{"compound": "lanthanum copper germanide (LaCu2Ge2)", "space_group": "I4/mmm", "method": "DFT-r2SCAN", "λ": 0.34, "partial λ of the lowest three phonon branches relative to λ_tot [%]": 41, "SC transition temperature (Tc) [K]": 0.00, "anisotropic superconducting transition temperature [K]": 0.00, "phonon-enhanced Sommerfeld coefficient [mJ/(K² mol of formula units)]": 4.5, "total density of states at E_F (spin up + spin down) [per eV per atom]": 0.28}
{"compound": "La2Rh2In", "space_group": "P4/mbm", "method": "DFT-r2SCAN", "λ": 0.96, "partial λ of the lowest three phonon branches relative to λ_tot [%]": 23, "SC transition temperature (Tc) [K]": 4.9, "anisotropic superconducting transition temperature [K]": 4.9, "Tc (McMillan) [K]": 5.0, "Allen–Dynes T_c [K]": 5.2}
{"compound": "platinum tin silicide (Pt2SnSi2)", "space_group": "P6_3/mmc", "method": "PBEsol + spin-orbit coupling", "λ": 0.36, "partial λ of the lowest three phonon branches relative to λ_tot [%]": 27, "SC transition temperature (Tc) [K]": 0.00, "anisotropic superconducting transition temperature [K]": 0.12, "phonon-enhanced Sommerfeld coefficient [mJ/(K² mol of formula units)]": 4.5, "total density of states at E_F (spin up + spin down) [per eV per atom]": 0.28}
{"compound": "palladium telluride (Pd3Te4)", "space_group": "Fd-3m", "method": "PBEsol + spin-orbit coupling", "λ": 0.47, "partial λ of the lowest three phonon branches relative to λ_tot [%]": 21, "SC transition temperature (Tc) [K]": 0.51, "anisotropic superconducting transition temperature [K]": 0.58, "Tc (McMillan) [K]": 0.62, "Allen–Dynes T_c [K]": 0.63, "measured": "Pd1.5Te2 (alloy): superconducting temperature 2.21 K"}
{"compound": "aluminum boride (AlB2)", "space_group": "P6/mmm", "method": "DFT-r2SCAN", "λ": 0.48, "partial λ of the lowest three phonon branches relative to λ_tot [%]": 34, "SC transition temperature (Tc) [K]": 2.7, "anisotropic superconducting transition temperature [K]": 4.2, "Tc (McMillan) [K]": 3.2, "Allen–Dynes T_c [K]": 3.2}
{"compound": "Hf5Te4", "space_group": "I4/m", "method": "DFT-PBEsol", "λ": 0.40, "partial λ of the lowest three phonon branches relative to λ_tot [%]": 30, "SC transition temperature (Tc) [K]": 0.17, "anisotropic superconducting transition temperature [K]": 0.20, "Tc (McMillan) [K]": 0.20, "Allen–Dynes T_c [K]": 0.21}
{"compound": "V3GeC", "space_group": "Cmcm", "method": "DFT-r2SCAN", "λ": 0.46, "partial λ of the lowest three phonon branches relative to λ_tot [%]": 22, "SC transition temperature (Tc) [K]": 1.2, "anisotropic superconducting transition temperature [K]": 1.3, "Tc (McMillan) [K]": 1.4, "Allen–Dynes T_c [K]": 1.4}
{"compound": "strontium palladium germanide (SrPdGe3)", "space_group": "I4mm", "method": "DFT-r2SCAN", "λ": 0.51, "partial λ of the lowest three phonon branches relative to λ_tot [%]": 33, "SC transition temperature (Tc) [K]": 1.1, "anisotropic superconducting transition temperature [K]": 1.1, "Tc (McMillan) [K]": 1.2, "Allen–Dynes T_c [K]": 1.2, "measured": "superconducting temperature 1.5 K (BaNiSn3 type, polycrystal, resistivity)"}
{"compound": "hexagonal NbB2", "method": "DFT-r2SCAN", "λ": 0.81, "partial λ of the lowest three phonon branches relative to λ_tot [%]": 72, "SC transition temperature (Tc) [K]": 12, "anisotropic superconducting transition temperature [K]": 13, "Tc (McMillan) [K]": 14, "Allen–Dynes T_c [K]": 14, "measured": "electron–phonon coupling constant 0.36 (polycrystal, by McMillan's formula, McMillan formula from calorimetric Tc and Debye temperature), superconducting temperature 0.62 K (AlB2 type, also reported non-superconducting)"}